Simulation summary

compound, space group, system, measured, functional, volume [Å³ per atom]
Sr2Pt4GaSi3, P-4m2, -, -, r²SCAN, 19
GeO2, C2/c, -, GeO2 (P42/mnm): volume 9.26 Å³/atom (diffraction), r²SCAN, 13
Rb2Sc6Se9, P-31m, -, -, r²SCAN, 26
V3TeI4Cl3, Cm, -, -, r2SCAN+U+rVV10, 29
TiNbZn2, P4/mmm, uniaxial [100] strain of +2%, -, PBEsol, 15
NaTl2UI8, P2/m, -, -, r2SCAN+U, 47
VF5, P-4, -, VF5 (Pnma): volume 14.16 Å³/atom (diffraction), r2SCAN+rVV10, 19
AlSBr, R3m, -, -, r2SCAN+D3(BJ), 25
SrMgPtGe2, I-4m2, -, -, r²SCAN, 20
CdPbSSe, R3m, -, -, r2SCAN+SOC, 32
half-Heusler TiNiSb, -, -, volume 16.87 Å³/atom (diffraction), vdW-DF-cx, 17
BaAg2In3, C2/m, -, -, r²SCAN, 26
Y2NiGa8, P4/mmm, -, -, r²SCAN, 18
SrCa2Fe6As6, C2/m, -, -, r²SCAN, 19
TiNbCo4Ag2, P-4m2, -, -, LDA, 13
Ba2SrBi2, Cmc2_1, -, -, r2SCAN+rVV10, 45
ordered WSe1.5Te0.5, P-6m2, -, -, r2SCAN+rVV10, 22
ZrTaC, P3m1, -, -, r²SCAN, 15
AgBiSF2, Cmcm, -, -, LDA, 18
SrB2O3F2, P2_1, -, -, r²SCAN, 10
CaMoF5, P2_1/c, -, -, r2SCAN+U, 15
RbNaPbCl6, P312, -, -, r2SCAN+rVV10, 32
Li3Pd2H3, I4/mmm, without spin polarization, -, r²SCAN, 10
ZrSSe, P63mc, -, -, LDA, 23
Ba3Rh, Cmcm, -, -, PBEsol, 40
C7H17EuO11, P-1, -, -, r2SCAN+rVV10, 9
CaNiZn4, Pmma, -, -, r²SCAN, 17
ordered CuSe0.2S0.8, P-3m1, -, -, r2SCAN+rVV10, 17
La4Pd3Rh, P-1, -1% biaxial strain in the (001) plane, -, HSE06, 25
CaLaAu2, Fm-3m, -, -, r²SCAN, 25
TiSiO4, Cmmm, -, -, r²SCAN, 9
V5Mo4, I4/mmm, -, -, r²SCAN, 14